Compound & Symmetry & Case & Method & Calculated band gap [eV] & experiment \\
\hline
beta-Mg$_{2}$Si & - & based on the r2SCAN crystal structure & DD-RSH-CAM & 0.54 & band gap = 0.77 eV (extrapolated to 0 K) \\
Ga2 Zr1 & P6/mmm & +1.5% [0001]/[11$\bar{2}$0] shear strain & HSE06 hybrid DFT & 0.00 & - \\
CaPdGe & P-62m & - & HSE06 hybrid DFT & 0.00 & - \\
Ag3 Te3 Y1 & R$\bar{3}$ & - & HSE06 hybrid DFT & 1.77 & - \\